DFT results

Formula  Space group  measured  Method  Remark  K/μ  Compressional wave velocity [km s⁻¹]  Transverse elastic wave velocity v_t [km s⁻¹]  Mean sound velocity v_m [km s⁻¹]  Debye temperature T_D [K]  Minimum lattice thermal conductivity κ_min [W m⁻¹ K⁻¹]
Mn2Pd9Sn  P4/mmm  -  r2SCAN  metallic, and in good metals electrons carry most of the heat  3.05  4.67  2.23  2.51  301  0.83
monoclinic hafnium(IV) fluoride  -  -  r2SCAN  -  1.71  6.14  3.52  3.91  508  1.4
C4H9NaO7  P-1  -  r2SCAN+rVV10  -  3.09  4.46  2.12  2.39  341  1.1
beta-silver bismuth selenide  -  AgBiSe2 (alloy, Fm-3m): longitudinal speed of sound 2.889 km/s (ultrasonic measurement), transverse speed of sound 1.459 km/s (ultrasonic measurement), mean speed of sound 1.636 km/s (Debye average of measured ultrasonic speeds)  r2SCAN  -  3.06  3.33  1.59  1.79  182  0.43
orthorhombic Sr2SiN2  Cmce, #64  -  r2SCAN  metallic, and in good metals electrons carry most of the heat  2.31  5.12  2.68  3.00  340  0.84
monoclinic C10H18N2O8Zn  P21/c, #14  -  r2SCAN+rVV10  -  2.10  4.43  2.39  2.67  382  1.2
monoclinic In2Zn4Y3  C2/m, #12  -  r2SCAN  metallic, and in good metals electrons carry most of the heat  1.52  4.58  2.71  3.00  320  0.71
V4ZnGeN2  P-6m2  -  r2SCAN  metallic, and in good metals electrons carry most of the heat  1.38  6.39  3.88  4.29  561  1.5